First-principles data

Q: What does r²SCAN give for monoclinic Ag8Au2Zn (space group C2/m, monoclinic)?
A: The imaginary part of the interband dielectric function at 3 eV is 2.4 and the imaginary part of the interband dielectric function at 5 eV is 4.1.

Task: estimate the HSE06+SOC result for free holes in hexagonal SeTe2 (space group P63mc, hexagonal).
Answer: thermopower S with 1e+18 carriers/cm³ at 600 K 186 uV/K, thermopower S with 1e+19 carriers/cm³ at 600 K 485 uV/K, thermopower S with 1e+20 carriers/cm³ at 600 K 308 uV/K and thermopower S with 1e+21 carriers/cm³ at 600 K 127 uV/K

Q: What does r²SCAN give for orthorhombic Ge8IrY4 (space group Pmm2, orthorhombic)?
A: The reflection dip wavelength λ_dip is 510 nm and the minimum reflectance of the dip is 45 %.

Task: estimate the r2SCAN+U shifted to the HSE06 gap result for trigonal NiO6OsRb2 (space group P-3m1, trigonal).
Answer: theoretical energy difference ΔE (absorption onset minus band gap) 0.27 eV, direct absorption onset at α = 10 μm⁻¹ 2.34 eV, α_direct at λ = 589 nm 0.74 per μm and ideal PCE at 0.5 μm absorber thickness (direct transitions only) 17.5 %

Q: What does r2SCAN+rVV10 give for monoclinic CdCuGaS3(010) (space group Cc, monoclinic)?
A: The surface IP is 5.25 eV.

Task: estimate the Boltzmann equation in r2SCAN result for monoclinic AlO4W (space group C2/m, monoclinic) (temperature: 300).
Answer: mean κ_lat at T = 300 K obtained by solving the phonon Boltzmann equation with r2SCAN force constants 33.22 W/mK, smallest principal value of the lattice thermal conductivity tensor at 300 K from the Boltzmann transport equation with r²SCAN 19.60 W/mK, lattice thermal conductivity anisotropy ratio κ_max/κ_min at 300 K (BTE, r2SCAN) 2.34, r2SCAN BTE mode-averaged phonon linewidth normalized by frequency at 300 K 0.86 % and Wigner coherence term as a fraction of the total lattice thermal conductivity at 300 K (r2SCAN, Boltzmann transport) 1.39 %

Q: What does r²SCAN give for hexagonal Ca3Ge2PdSn3 (space group P-62m, hexagonal)?
A: The EFG tensor eigenvalue Vzz for Ge is -16.0 ×10²¹ V/m², the EFG asymmetry parameter η at the Ge site is 0.00, the magnitude of the Ge quadrupole coupling constant is 75.8 MHz and the highest NQR transition frequency for Ge is 12.6 MHz.

Q: What does BEEF-vdW give for cubic CoFe2Pb (space group F-43m, cubic)?
A: The C12 is 107.7 GPa, the C44 is 65.09 GPa, the largest atomic spin magnetic moment is 2.788 Bohr magnetons, the νH is 0.355, the longitudinal wave velocity of the polycrystalline aggregate is 3.964 km/s and the transverse wave speed cT in a polycrystalline solid is 1.879 km/s.

Task: estimate the r2SCAN with HSE06 band edges result for a N self-interstitial (N_{i}) in trigonal AlGaN2 (space group P3m1, trigonal).
Answer: full width at half maximum of the emission band at 300 K for electron capture at charge 0 0.67 eV

Q: What does r2SCAN shifted to the HSE06 gap give for rhombohedral B9NZn (space group R-3m, rhombohedral)?
A: The refractive index in the long-wavelength limit is 2.82, the ε∞ is 7.97, the refractive index at 589 nm is 3.10, the birefringence in the long-wavelength limit is 0.077, the 589 nm birefringence is 0.266 and the direct absorption onset at α = 1 μm⁻¹ is 2.13 eV.

Task: estimate the r2SCAN+rVV10 result for orthorhombic As2Rb2Si(010) (space group Ibam, orthorhombic) (terminated by Rb over As).
Answer: isotropic surface stress f (tensile positive) 0.2 N/m

Task: estimate the r²SCAN result for monoclinic Au2La4PtRh (space group P2/m, monoclinic).
Answer: 5d orbital population per La atom (occupied states) 2.0, centroid of the occupied La 5d PDOS (EF = 0) -2.50 eV, 4f orbital population per La atom (occupied states) 0.2, centroid of the occupied La 4f PDOS (EF = 0) -2.34 eV, 4d orbital population per Rh atom (occupied states) 8.4 and centroid of the occupied Rh 4d PDOS (EF = 0) -2.50 eV

Task: estimate the r²SCAN result for tetragonal Al2Cu2HfPd2Zr (space group P-4m2, tetragonal).
Answer: 3d orbital population per Cu atom (occupied states) 9.7, centroid of the occupied Cu 3d PDOS (EF = 0) -3.36 eV, 3p orbital population per Al atom (occupied states) 2.6 and centroid of the occupied Al 3p PDOS (EF = 0) -3.07 eV

Q: What does GGA-PBEsol give for tetragonal Ca2Ge3Ru4SiSr2 (space group I4mm, tetragonal) (+2.4% (001) biaxial strain, out-of-plane dimension fixed)?
A: The density of states within about 0.4 eV of the Fermi energy is 0.413 states/eV per atom, the elastic strain energy is 15.35 meV per atom and the average in-plane normal stress (+ tensile, − compressive) is 4.709 GPa.

Task: estimate the r²SCAN result for hexagonal AsBiC2Hf4 (space group P-6m2, hexagonal).
Answer: Drude plasma frequency 4.23 eV, r.m.s. Fermi speed 5.47 ×10⁵ m/s, resistivity–mean free path product (ρλ) 15.8 ×10⁻¹⁶ Ω m², lowest plasma frequency ωp 1.89 eV, largest principal value of ωp 5.00 eV and ρ × λ (best axis) 11.4 ×10⁻¹⁶ Ω m²

Q: What does r2SCAN+rVV10 with HSE06 band edges give for antisite O on the F sublattice (O_{F}) in monoclinic F3OV (space group P21/c, monoclinic) (4e site (0.15, 0.64, 0.05), in equilibrium with the decomposition products of the host)?
A: The formation energy E_f of the defect with charge +2 for a Fermi level at the top of the valence band is -1.61 eV, the formation energy E_f of the defect with charge 0 for a Fermi level at the top of the valence band is 1.97 eV and the formation energy E_f of the defect with charge -1 for a Fermi level at the top of the valence band is 5.12 eV.

Q: What does r²SCAN give for orthorhombic GeLa3 (space group Pnma, orthorhombic)?
A: The bulk resistivity times mean free path along the axis where the product is largest is 73.1 ×10⁻¹⁶ Ω m² and the spin polarisation of the current is 21 %.

Q: What does HSE give for Si4C3Ge (space group I-42m) (+1% uniaxial strain along [110])?
A: The theoretical band-gap energy is 0.75 eV.

Task: estimate the r2SCAN+rVV10 result for rhombohedral I6InNpTl2 (space group R3, rhombohedral).
Answer: effective DOS Nv (T = 300 K) 1e+19 cm⁻³, energy separation to the next valence band of the same spin 0.25 eV and energy offset to the valence-band maximum of the other spin channel 0.39 eV

Q: What does r²SCAN give for RhIr2 (space group Immm)?
A: The E_form is -0.03 eV atom⁻¹.

Q: What does r²SCAN give for monoclinic AmBeF6Rb (space group P21/m, monoclinic)?
A: The net magnetization is 0.00 μ_B/atom.

Task: estimate the HSE result for InBN2 (space group P-4m2) (+3% uniaxial strain along [001]).
Answer: theoretical direct gap Eg,dir 1.726 eV

Task: estimate the r²SCAN result for tetragonal MoPd8 (space group I4/mmm, tetragonal).
Answer: V/N 14.9 A^3/atom

Task: estimate the GGA-PBEsol result for Ag2CdSe4 (space group I41/a) (remark: doubtful: the cell's symmetry or starting geometry may have kept it from a lower structure).
Answer: lowest q = 0 optical phonon frequency ν_opt (minus sign if imaginary) 35.38 cm⁻¹

Task: estimate the GGA-PBEsol result for Mn4Co8Al2SnSi (space group C2/m).
Answer: V/N 11.5 A^3/atom

Task: estimate the r2SCAN with HSE06 band edges result for Si substituting for Al (SiAl) in rhombohedral Al2MgO6Ti (space group R3, rhombohedral) (3a site at x = 0, y = 0, z = 0.21, growth conditions giving the lowest defect formation energy).
Answer: formation energy E_f of the defect with charge +1 for a Fermi level at the top of the valence band -2.95 eV and formation energy E_f of the defect with charge 0 for a Fermi level at the top of the valence band 1.44 eV

Q: What does r²SCAN give for trigonal Nb2O8Rb3Sc (space group P-3m1, trigonal)?
A: The convex hull distance ΔE_hull is 18 meV per atom, the E_coh per atom is 5.80 eV atom⁻¹ and the ρ_calc is 4.14 g/cm^3.

Q: What does r2SCAN+U give for triclinic Co2Mn3O24P6Ti (space group P1, triclinic)?
A: The effective mass of electrons is 1.30 m₀.

Q: What does r²SCAN give for tetragonal Mo2N (nonmagnetic calculation)?
A: The V/N is 12.0 A^3/atom.
Experimentally, Mo2N (I41/amd) has a volume of 11.76 Å³/atom (diffraction).

Task: estimate the r²SCAN result for tetragonal CaIr2Sb2 (space group P4/nmm, tetragonal).
Answer: electronic density of states at the Fermi level N(EF) 0.40 per eV per atom

Q: What does r²SCAN give for monoclinic As2GeSc6Se3 (space group C2/m, monoclinic)?
A: The magnitude of the As quadrupole coupling constant is 2.81 MHz and the highest NQR transition frequency for As is 1.41 MHz.

Q: What does r²SCAN give for monoclinic Co2Pd13Th5(100) (space group C2/m, monoclinic) (nonmagnetic calculation)?
A: The surface energy σ is 1.54 J/m2.